First-principles data

CsVHP3O10 [C2/c] was studied in HSE06 hybrid DFT, where its largest sphere-integrated V moment magnitude equals 1.56 μ_B.
Within HSE06 hybrid DFT, Mg4Sc4ZnNi [Cmmm] is found to have a Debye temperature (elastic) of 392.4 K.
Within r2SCAN with HSE06 band edges, ZrSi2 on a SiGe(110) substrate is found to have a Schottky barrier height for electrons of 0.65 eV and a Schottky barrier height for holes of 0.38 eV.
Within PBE0, In4Al2NAs5 [P3m1] (-1% (0001) biaxial strain) (remark: doubtful: the run may have ended in a false, metastable or unconverged electronic or spin state) is found to have a theoretical direct gap Eg,dir of 0.582 eV.
Within DFT (PBEsol), Sc2GaAlN4 [P4/mmm] (+1.2% (001) biaxial strain) is found to have a strain energy per atom of 3.577 meV atom⁻¹ and an average in-plane stress (σxx + σyy)/2 (tensile > 0) of 4.829 GPa.
Within r2SCAN meta-GGA, HoMn12 [I-4m2] is found to have a Re(ε) at 633 nm of 2.2 and an ε″(633 nm) of 17.
CaRh4Ge2 [P42/mnm] was studied in r2SCAN meta-GGA, where its Ca 3d contribution to N(EF) in states per eV per Ca atom equals 0.15, its Rh 4d contribution to N(EF) in states per eV per Rh atom equals 0.80, its Ge 4s contribution to N(EF) in states per eV per Ge atom equals 0.043 and its Ge 4p contribution to N(EF) in states per eV per Ge atom equals 0.25.
Au3Ga [Cmcm] was studied in r2SCAN meta-GGA, where its ρλ figure of merit along the worst transport axis equals 15.9 ×10⁻¹⁶ Ω m².
Within r2SCAN+U, Fe6O5F7 [P1] is found to have an average electron effective mass of 47.00 m0.
Within r2SCAN meta-GGA, the (10-110) surface plane of α-BBO (BaB2O4) (outermost layer O, subsurface BO, from the bulk band edges) is found to have a surface electron affinity of 1.32 eV.
Ga6As5Sb [Pmm2] was studied in PET-OMat-S+D3(BJ) (machine-learned potential), where its G_VRH equals 37.21 GPa, its Hill Young's modulus EH equals 93.24 GPa, its ν_VRH equals 0.253, its empirically estimated Vickers hardness equals 5.619 GPa, its polycrystalline longitudinal elastic wave velocity vl equals 4.606 km s⁻¹ and its polycrystalline transverse sound velocity equals 2.649 km s⁻¹.
Sc(NH3)Br3 [P-1] was studied in r2SCAN+rVV10, where its DOS effective mass md* of the conduction band equals 7.0 m0, its conduction band effective density of states Nc at room temperature equals 4.7e+20 cm⁻³, its energy separation to the next conduction band equals 0.00 eV, its hole effective mass equals 1.5 m0, its mdh* equals 3.0 m0 and its valence band effective density of states Nv at room temperature equals 1.3e+20 cm⁻³.
Within r2SCAN with spin–orbit coupling, YMnCuSi2 [I-4m2] is found to have a Cu orbital moment for magnetization along the c axis of 0.004 μ_B and a Cu orbital moment for magnetization along the a axis of 0.003 μ_B.
Zr4AlC2S [P-6m2] was studied in r2SCAN meta-GGA, where its average volume per atom equals 16.5 Å³ per atom.
Ba2AlRuO6 [Fm-3m] was studied in r2SCAN meta-GGA, where its bulk modulus B equals 175 GPa.
Fe3OF5 [C2/m] was studied in r2SCAN+U, where its RMS atomic displacement (Fe, a axis, 298 K) equals 0.078 angstrom, its √⟨u_b²⟩ of Fe at 298 K equals 0.081 angstrom, its r.m.s. amplitude of thermal vibration of Fe along the c-axis at T = 298 K equals 0.080 angstrom, its RMS atomic displacement (O, a axis, 298 K) equals 0.077 angstrom, its √⟨u_b²⟩ of O at 298 K equals 0.117 angstrom and its r.m.s. amplitude of thermal vibration of O along the c-axis at T = 298 K equals 0.074 angstrom.
Within r2SCAN+rVV10, amorphous Hf0.7Si0.3O2 (remark: a learned potential made the glass) is found to have a harmonic cV at 500 K of 0.389 J g⁻¹ K⁻¹ and a harmonic cV at 600 K of 0.405 J g⁻¹ K⁻¹.
Ba16Ga8TaNb7O48 [P3m1] was studied in r2SCAN meta-GGA, where its rigidity modulus equals 80 GPa and its Young modulus equals 204 GPa.
NiAlO2 [P21/m] (u: 11.0, double counting: following, bands: r2scan, kelvin: 600) was studied in r2SCAN+DMFT at 600 K with U = 11 eV, where its magnetic-ion PDOS normalized to the total DOS at the poorer DMFT gap edge (0 when the gap is absent or determined by a wide band) equals 0.00 %.
Within PET-OMAD-S (machine-learned potential), Sc6AlGaSi4 [C2/m] (+1.6% (001) biaxial strain, out-of-plane dimension fixed) is found to have a min. optical phonon freq. at Γ (imag. as negative) of 89.85 cm-1.
Sc2Ti2BiSb [I4mm] was studied in r2SCAN meta-GGA (remark: without LO-TO splitting), where its top zone-centre optical mode equals 258 cm-1.
Within r2SCAN meta-GGA, Au2Sb [C2/m] is found to have an average volume per atom of 21.9 Å³ per atom.
Within r2SCAN+U, CdCo3P8O24 [C2] is found to have an energy above the ground-state hull of 3 meV atom⁻¹ and a theoretical density of 3.46 g/cm^3.
Aluminum at the magnesium position in MgB2C2 [Cmce] (Wyckoff 8d, x = 0.15, y = 0, z = 0) was studied in r2SCAN with HSE06 band edges, where its (0/+) CTL above the VBM equals 1.84 eV and its (0/+) CTL below the CBM equals 0.05 eV.
CuAuSi [F-43m] was studied in r2SCAN meta-GGA, where its ⟨q_Bader⟩(Cu) equals 0.19 e, its ⟨q_Bader⟩(Au) equals -0.85 e and its ⟨q_Bader⟩(Si) equals 0.66 e.
Sc(0001)/spinel-structured MgAl2O4(001) was studied in r2SCAN+rVV10 with HSE06 band edges, where its Schottky barrier height for electrons equals 2.12 eV.
La3RuAl [P-1] was studied in r2SCAN meta-GGA, where its theoretical energy gap equals 0.00 eV.
Within r2SCAN meta-GGA, Y4Cu7O16 [P-1] is found to have a C24 of -5.3 GPa, a C25 of -7.1 GPa, a C26 of 31.1 GPa, a C34 of -15.6 GPa, a C35 of -2.6 GPa and a C36 of -7.9 GPa.
Within r2SCAN+U, Li2VO(P2O7) [P21/c] is found to have a number of 3d electrons per vanadium atom in filled states of 3.0, an occupied V 3d band center relative to the valence band maximum of -3.06 eV, a number of 3p electrons per phosphorus atom in filled states of 1.1, an occupied P 3p band center relative to the valence band maximum of -6.47 eV, a number of 2p electrons per oxygen atom in filled states of 5.0 and an occupied O 2p band center relative to the valence band maximum of -3.98 eV.
Hf6FeCo2N6 [Fmmm] was studied in HSE06 hybrid DFT, where its magnetic moment per atom equals 0.10 μB per atom.
Within GW (G₀W₀@r2SCAN), Lu2Si2O7 [C2/m] is found to have a theoretical energy gap of 7.60 eV. Measurements on Lu2Si2O7 (C2/m) find an optical gap of 7.15 eV (10 K, exciton peak in synchrotron VUV luminescence excitation).
Within r2SCAN meta-GGA, TbAl2Ge2 [P-3m1] is found to have a maximum phonon energy of 40 meV.